Calculated properties

r2SCAN gives Zr3Rh4Cu (Pmmm) an atomic volume of 16 Å³/atom.
r2SCANh gives double perovskite Ca₃WO₆ a total (electronic + ionic) dielectric constant of 23. Measurements on it find a static permittivity of 15.3 (polycrystal, microwave dielectric measurement).
r2SCAN + spin-orbit coupling gives tetragonal V₅Cr₄ (I4/mmm, No. 139) a magnetic anisotropy energy density of 0.15 MJ/m³ and an E_MAE of 0.012 meV per magnetic atom.
PBEsol gives the (001) surface plane of orthorhombic SiGe (Pmma, No. 51) (H-terminated 16.6 Å slab) a calculated bandgap energy of 0.7 eV. Experiment gives Si0.5Ge0.5 (alloy, amorphous) an optical gap of 1.45 eV (film, hydrogenated a-Si,Ge:H, about 50 at.% Ge, glow discharge, Tauc plot).
r2SCAN gives the (101) surface of CrO2 (Pnma) (ending in O over O and CrO) a surface formation energy of 0.8 J/m^2.
MACE-MPA-0 (machine-learned potential) predicts that a neutral Mg vacancy in Mg2FeH6 (Fm-3m) (36-atom cell, from the pure elements) has a defect formation energy of 3.1 eV.
r2SCAN+rVV10 predicts that monoclinic Au₂GeTe₂ (P2₁/c, No. 14) has a V_zz(Ge) of 8.43 ×10²¹ V/m², a Ge quadrupolar asymmetry parameter η_Q of 0.86, an abs(C_Q) for Ge of 39.9 MHz and a maximum germanium nuclear quadrupole resonance (NQR) frequency of 6.24 MHz.
r2SCAN+U predicts that monoclinic BaCo₂Si₂O₇ (C2/c, No. 15) (calculated at 600 K) has a frequency at 50% cumulative lattice thermal conductivity for 100 nm grains of 42 cm^-1 and a frequency at 90% cumulative lattice thermal conductivity for 100 nm grains of 216 cm^-1.
r2SCAN gives monoclinic K₂GeO₂S (C2/m, No. 12) a valence-band separation E_v1 − E_v2 of 0.01 eV.
r2SCAN+rVV10 gives hexagonal Sb₂Te (remark: may be too low, without LO-TO splitting) a frequency of the highest phonon mode of 175 cm^-1.
r2SCAN predicts that orthorhombic BaPt₅Ga₃ (Cmcm, No. 63) has a product of resistivity and electron mean free path along the least favourable axis of 29.2 ×10⁻¹⁶ Ω m².
HSE06+BSE gives rhombohedral BaAl₂TiO₆ (R-3, No. 148) an E_b (lowest direct exciton) of 1.474 eV, a lowest bright exciton energy of 3.818 eV and a refractive index at 589 nm including excitonic effects of 1.963.